Computed values

orthorhombic tungsten titanium carbide (WTiC) (Cmmm, #65) by PET-MAD-S 1.6 (machine-learned potential) → lowest zone-centre optic mode frequency (negative when imaginary) -59.33 cm⁻¹
periclase (MgO), +0.75% uniaxial deformation along [110] by GGA-PBE → lowest zone-centre optic mode frequency (negative when imaginary) 361.0 cm⁻¹, direction-averaged optical dielectric constant 3.170, long-wavelength index of refraction (isotropic average) 1.780 [experimental value: unstrained MgO (Fm-3m): electronic permittivity = 2.95 (square of refractive index), refractive index = 1.73 (at 589 nm)]
WMoN2 (Pmm2), -0.75% uniaxial strain along [010] by SevenNet-l3i5 (machine-learned potential) → lowest zone-centre optic mode frequency (negative when imaginary) 46.97 cm⁻¹
trigonal calcium magnesium antimonide (CaMg<sub>2</sub>Sb<sub>2</sub>) (P-3m1, #164) by GGA-PBEsol → lowest zone-centre optic mode frequency (negative when imaginary) 77.35 cm⁻¹, lattice thermal conductivity (κ<sub>xx</sub> + κ<sub>yy</sub> + κ<sub>zz</sub>)/3 at 300 K 5.043 W m-1 K-1, lattice thermal conductivity perpendicular to the c axis at 300 K 5.037 W m-1 K-1, c-axis lattice thermal conductivity at 300 K 5.055 W m-1 K-1, average κ<sub>L</sub> at 300 K (isotopically pure) 5.098 W m-1 K-1 [experimental value: thermal conductivity = 4.55 W/(m K) (polycrystal, 295 K, laser flash)]
hexagonal CMo<sub>2</sub>N<sub>2</sub>Nb (P-6m2, #187) by r²SCAN → lowest zone-centre optic mode frequency (negative when imaginary) 170.6 cm⁻¹, phonon resistivity ρ<sub>ph</sub> perpendicular to c at T = 300 K 14.47 micro-ohm cm, 300 K lattice-scattering resistivity along c 17.23 micro-ohm cm, total EPC strength λ 0.274, electronic mean free path ℓ at 300 K 10.98 nm
cubic H<sub>2</sub>Lu, +2.25% biaxial strain parallel to (001) by vdW-DF-cx → lowest zone-centre optic mode frequency (negative when imaginary) 949.1 cm⁻¹
tetragonal gallium aluminum phosphide (Ga<sub>2</sub>AlP<sub>3</sub>) (I-4m2, #119) by GGA-PBEsol → lowest zone-centre optic mode frequency (negative when imaginary) 95.62 cm⁻¹, lattice thermal conductivity (κ<sub>xx</sub> + κ<sub>yy</sub> + κ<sub>zz</sub>)/3 at 300 K 46.10 W m-1 K-1, lattice thermal conductivity perpendicular to the c axis at 300 K 50.47 W m-1 K-1, average κ<sub>L</sub> at 300 K (isotopically pure) 47.34 W m-1 K-1
tetragonal TlMgBi intermetallic (P4/nmm, #129) by SevenNet-0 (machine-learned potential) (remark: doubtful: it relaxed to a cell whose proportions differ from the given one's by over 8%) → lowest zone-centre optic mode frequency (negative when imaginary) 20.00 cm⁻¹
cubic LaIn<sub>3</sub> intermetallic (Pm-3m, #221) by GGA-PBEsol → lowest zone-centre optic mode frequency (negative when imaginary) 74.27 cm⁻¹, total EPC strength λ 0.484, electronic mean free path ℓ at 300 K 8.287 nm [experimental value: electron–phonon coupling constant = 0.44 (by McMillan's formula, from Tc and heat capacity)]
Ti2VCN2 (I4mm) by PET-OMAD-S (machine-learned potential) → lowest zone-centre optic mode frequency (negative when imaginary) 192.7 cm⁻¹
rhombohedral sodium nitride (NaN<sub>3</sub>) (R-3m, #166) by LDA → lowest zone-centre optic mode frequency (negative when imaginary) 130.9 cm⁻¹
orthorhombic As<sub>4</sub>SbTaZn<sub>2</sub> (Pmm2, #25) by GGA-PBEsol → lowest zone-centre optic mode frequency (negative when imaginary) 16.18 cm⁻¹
orthorhombic Mo<sub>3</sub>Ag intermetallic (Cmmm, #65) by GGA-PBEsol → lowest zone-centre optic mode frequency (negative when imaginary) 23.31 cm⁻¹, total EPC strength λ 0.589, electronic mean free path ℓ at 300 K 6.803 nm
cubic TiWRuAl intermetallic (F-43m, #216) by GGA-PBE → lowest zone-centre optic mode frequency (negative when imaginary) 29.77 cm⁻¹
tetragonal Mo<sub>2</sub>RuCu intermetallic (P4mm, #99) by GGA-PBEsol → lowest zone-centre optic mode frequency (negative when imaginary) 91.24 cm⁻¹
tetragonal vanadium tungsten nitride (VWN) (P4/nmm, #129) by PET-MAD-S 1.6 (machine-learned potential) → lowest zone-centre optic mode frequency (negative when imaginary) 76.86 cm⁻¹
cubic AuCuAl intermetallic (F-43m, #216) by SevenNet-0 (machine-learned potential) → lowest zone-centre optic mode frequency (negative when imaginary) 128.2 cm⁻¹
tetragonal Ga<sub>2</sub>GeMgN<sub>4</sub> (I-4, #82) by PET-OMAD-S (machine-learned potential) → lowest zone-centre optic mode frequency (negative when imaginary) 194.9 cm⁻¹, lattice thermal conductivity (κ<sub>xx</sub> + κ<sub>yy</sub> + κ<sub>zz</sub>)/3 at 300 K 71.36 W m-1 K-1, lattice thermal conductivity perpendicular to the c axis at 300 K 72.60 W m-1 K-1, c-axis lattice thermal conductivity at 300 K 68.87 W m-1 K-1, average κ<sub>L</sub> at 300 K (isotopically pure) 77.62 W m-1 K-1
InBN2 (P-4m2) by GGA-PBE → lowest zone-centre optic mode frequency (negative when imaginary) 239.8 cm⁻¹
trigonal potassium palladium carbide (K<sub>2</sub>PdC<sub>2</sub>) (P-3m1, #164), +0.5% uniaxial deformation along [0001] by GGA-PBEsol → lowest zone-centre optic mode frequency (negative when imaginary) 52.91 cm⁻¹, lattice thermal conductivity perpendicular to the c axis at 300 K 1.912 W m-1 K-1
B2 RuZr, -3% biaxial strain parallel to (001) by GGA-PBEsol → lowest zone-centre optic mode frequency (negative when imaginary) 203.0 cm⁻¹, phonon resistivity ρ<sub>ph</sub> perpendicular to c at T = 300 K 6.543 micro-ohm cm, 300 K lattice-scattering resistivity along c 7.456 micro-ohm cm, total EPC strength λ 0.219, electronic mean free path ℓ at 300 K 25.39 nm
cubic SeZn, under biaxial strain of +2.4% in the (001) plane, other dimensions fixed by GGA-PBE → lowest zone-centre optic mode frequency (negative when imaginary) 195.0 cm⁻¹
B2 CuPd (Pm-3m, #221), +1.2% biaxial strain parallel to (001) by GGA-PBEsol → lowest zone-centre optic mode frequency (negative when imaginary) 215.0 cm⁻¹, phonon resistivity ρ<sub>ph</sub> perpendicular to c at T = 300 K 4.634 micro-ohm cm, 300 K lattice-scattering resistivity along c 4.454 micro-ohm cm, total EPC strength λ 0.116, electronic mean free path ℓ at 300 K 27.10 nm [experimental value: unstrained CuPd (Pm-3m): resistivity = 5.48 μΩ cm (polycrystal, 295 K, resistometry)]
tetragonal strontium zinc nitride (Sr<sub>2</sub>ZnN<sub>2</sub>) (I4/mmm, #139), under 20 GPa pressure by GGA-PBEsol → lowest zone-centre optic mode frequency (negative when imaginary) 97.01 cm⁻¹, lattice thermal conductivity (κ<sub>xx</sub> + κ<sub>yy</sub> + κ<sub>zz</sub>)/3 at 300 K 15.71 W m-1 K-1, lattice thermal conductivity perpendicular to the c axis at 300 K 14.43 W m-1 K-1, c-axis lattice thermal conductivity at 300 K 18.27 W m-1 K-1, average κ<sub>L</sub> at 300 K (isotopically pure) 16.20 W m-1 K-1